DFT results

## half-Heusler HoPtSb
DFT-r2SCAN results
cell volume per atom: 23 Å3/atom

## Y₄BiPSe₂ (P2/m)
r2SCAN+rVV10 results
cell volume per atom: 25 Å3/atom

## LiZrPdAl (F4̄3m)
DFT-PBEsol results
cell volume per atom: 16 Å3/atom

## NbFe₂Al (P4/mmm)
DFT-PBEsol results
cell volume per atom: 13 Å3/atom

## Co₄Pt (I4/m)
MEAM (force field) results
cell volume per atom: 12 Å3/atom

## CsSb₄O₆I (P6/mmm)
r2SCAN+rVV10 results
cell volume per atom: 23 Å3/atom

## La₈RhCu₂ (C2/m)
DFT-r2SCAN results
cell volume per atom: 30 Å3/atom

## WAl₂ (Cmcm)
DFT-r2SCAN results
cell volume per atom: 15 Å3/atom

## Y₄PtInGe₄ (C2/m)
DFT-r2SCAN results
cell volume per atom: 22 Å3/atom

## LaBi₇Ti₆O₂₄ (P1)
DFT-r2SCAN results
cell volume per atom: 13 Å3/atom

## Ni₀.₃₇₅Mg₀.₆₂₅S (Fm3̄m), statistically disordered mixed crystal
DFT-r2SCAN results
cell volume per atom: 16 Å3/atom

## Cr₆AlSn (R3̄)
DFT-r2SCAN results
cell volume per atom: 16 Å3/atom

## SrPdGe3 (I4mm)
DFT-r2SCAN results
cell volume per atom: 21 Å3/atom

## V₂Pd₃Pt (Pmm2)
DFT-r2SCAN results
cell volume per atom: 14 Å3/atom

## Be₂Au (Fd3̄m)
DFT (LDA) results
cell volume per atom: 10 Å3/atom

## SrRu₂GaAs (I4mm)
DFT-PBEsol results
remark: doubtful: it relaxed to a cell whose proportions differ from the given one's by over 8%
cell volume per atom: 19 Å3/atom

## IrGa₂Sn (Cmcm)
DFT-r2SCAN results
cell volume per atom: 18 Å3/atom

## θ-alumina (C2/m)
DFT (LDA) results
cell volume per atom: 9 Å3/atom
measured: volume 9.37 Å³/atom (diffraction)

## GaB₂N₂P (P3m1)
BEEF-vdW results
cell volume per atom: 11 Å3/atom

## Cr₃Ni₁₂Al (P4/mmm)
DFT-r2SCAN results
cell volume per atom: 11 Å3/atom

## niobium dioxide (Pa3̄)
rVV10 results
cell volume per atom: 11 Å3/atom
measured: NbO2 (I41/a): volume 11.72 Å³/atom (diffraction)

## LaAgRuO₄ (P4/mmm)
DFT-r2SCAN results
cell volume per atom: 15 Å3/atom

## Rb₂MgMnBr₆ (R3̄m)
r2SCAN+U+rVV10 results
cell volume per atom: 30 Å3/atom

## TaWSi4 (P4/mmm)
DFT-r2SCAN results
cell volume per atom: 14 Å3/atom